Table 8. First ionisation energy of some elements
Element	IE (eV)
Re	7.83
Os	8.44